Computed values

Formula & Symmetry & measured & Theory & Theoretical band gap [eV] \\
\hline
zirconium tin oxide Zr$_{2}$SnO$_{6}$ & P$\bar{3}$1m & - & B3LYP & 4.2 \\
CuTaO3 & C2/m & CuTaO3 (R-3c): band gap = 2.23 eV (powder, diffuse reflectance) & HSE06 & 2.9 \\
Ca$_{4}$H$_{7}$F & P$\bar{4}$3m & - & r²SCAN0 & 3.1 \\
MgPd7Sb2 & I4/mmm & - & r2SCAN & 0.0 \\